1. Cs3AuSn4 (P-4m2), (100) surface: DFT (r2SCAN) surface ionisation energy 1.60 eV
2. CdMgSe₄Zn₂ (#121), (1 0 2) slab, CdMgSe4Zn2 termination above CdMgSe4Zn2, from the bulk band edges: hybrid DFT (HSE06) surface ionisation energy 6.38 eV
3. Bi₂ClO₄Tm (#123), (1 0 2) slab, O termination above O and Bi, from the bulk band edges: DFT (r2SCAN) (remark: 4f levels left out) surface ionisation energy 6.02 eV
4. C₃₀H₁₀O₂N₁₀S₁₂ (#2), (0 0 1) slab: r²SCAN+rVV10 surface ionisation energy 5.95 eV
5. rhombohedral ferric sulfate, (011̄2) slab, half a layer of O termination above O, from the bulk band edges: hybrid DFT (HSE06) surface ionisation energy 10.04 eV
6. Ba2Nd2Co4O11 (Pmmm), (001) surface, ending in Co2O3 over 2 O, from the bulk band edges: DFT (r2SCAN) (remark: 4f levels left out) surface ionisation energy 5.52 eV
7. tetragonal perovskite strontium stannate, (1 0 0) slab, O termination above SrSnO, from the bulk band edges: DFT (r2SCAN) surface ionisation energy 6.86 eV; vs measured: SrSnO3 (Pnma): surface ionisation energy 7.923 eV (film, 11 nm, in situ UPS)
8. indium monoxide (#139), (1 0 1) slab, O termination above In, from the bulk band edges: DFT (r2SCAN) surface ionisation energy 5.23 eV
9. BaCsH₆Ir (#216), (1 1 0) slab, 5.8 Å thick: vdW-DF surface ionisation energy 3.64 eV
10. F₆IrNi (#163), (0001) slab, 3 F termination above Ir, from the bulk band edges: DFT (r2SCAN) surface ionisation energy 8.46 eV
11. F₂NiO₄ (#29), (1 0 0) slab, O termination above O and O, from the bulk band edges: hybrid DFT (HSE06) surface ionisation energy 7.35 eV
12. Cs4MnAs2S8 (P-1), (001) surface, ending in Cs over MnS, from the bulk band edges: r²SCAN+rVV10 surface ionisation energy 3.89 eV
13. PbZr3O8 (I-42m), (112) surface, ending in 2 O over 2 O and PbZr3, from the bulk band edges: DFT (r2SCAN) surface ionisation energy 7.35 eV
14. nickel selenate (#63), (1 1 0) slab, O termination above Se and 2 O, from the bulk band edges: r²SCAN+U surface ionisation energy 10.13 eV
15. B₆InMnO₁₈Sr₆ (#2), (1 1̄ 2) slab, O termination above O, 2 O, B and Sr, from the bulk band edges: hybrid DFT (HSE06) surface ionisation energy 6.30 eV
16. Ca₃CuIrO₆ (#15), (1 1 0) slab, CaO termination above O, from the bulk band edges: hybrid DFT (HSE06) surface ionisation energy 4.60 eV